Calculated properties

DFT-r2SCAN run on thallium gallium chromium oxide (TlGaCr2O8) (space group P-3m1) finished: in-plane (ab) hole effective mass = 1.8 m_e, hole effective mass along c = 23 m_e
DFT-r2SCAN run on intermetallic ScCo8 (space group I4/mmm) finished: Im ε_inter at ħω = 0.5 eV = 86, Im ε_inter at ħω = 0.75 eV = 71, Im ε_inter at ħω = 1 eV = 56, Im ε_inter at ħω = 1.25 eV = 44, Im ε_inter at ħω = 1.5 eV = 34, Im ε_inter at ħω = 2 eV = 23
r²SCAN+rVV10 run on Cs2RuCl5F (space group I4mm) finished: absolute value of eQV_zz/h at the ruthenium nucleus = 203 MHz, highest pure quadrupole resonance frequency of ruthenium = 61.0 MHz, fluorine electric field gradient (V_zz) = 12.5 ×10²¹ V/m², asymmetry parameter of the electric field gradient at F = 0.00
r²SCAN+U+rVV10 run on BiW2O2Cl8 (space group P-1) finished: average atomic basin volume of bismuth from Bader analysis = 20.7 Å^3, average atomic basin volume of tungsten from Bader analysis = 11.7 Å^3, average atomic basin volume of oxygen from Bader analysis = 13.9 Å^3, average atomic basin volume of chlorine from Bader analysis = 29.6 Å^3
DFT-HSE06 run on K6AgBr5 (space group C2/m) finished: calculated energy gap = 3.32 eV
DFT-r2SCAN run on B20 RhSi finished: volume per atom = 12.8 Å³/atom; vs expt.: RhSi (P21/c): volume 13.04 Å³/atom (diffraction)
mBEEF run on intermetallic Sc3Ag2 (space group P-3m1) finished: volume per atom = 22.7 Å³/atom
DFT-HSE06 run on Rb2O8IBr (space group I-4m2) finished: a-axis length = 5.830 Å, c-axis length = 14.10 Å, D_calc = 3.504 g/cm3, mean distance to the closest neighbouring atom = 1.904 Å, min. Rb–1NN distance = 2.931 Å, distance from Rb to its farthest first-shell neighbor = 3.405 Å
r²SCAN+rVV10 run on C7H13N5 (space group P-1) finished: effective mass of holes at 9° to the c-axis = 3.2 m_e, hole effective mass at 10° from the normal to the bc plane = 7.5 m_e
AM05 run on α-PbO2-type GeO2, under +5.4% shear between [001] and [010] (remark: without LO-TO splitting) finished: highest Γ-point phonon frequency = 782 1/cm; vs expt.: unstrained GeO2 (rutile, P42/mnm): highest zone-centre phonon 870 cm⁻¹ (single crystal, B2g, Raman)
DFT-r2SCAN run on lanthanum magnesium palladium arsenide (La2MgPd4As3) (space group P-4m2) finished: volume per atom = 19.8 Å³/atom
DFT-r2SCAN run on intermetallic CrFe2Rh(101) slab (space group I4/mmm), top layer half a plane of Cr, then Fe finished: work function = 3.90 eV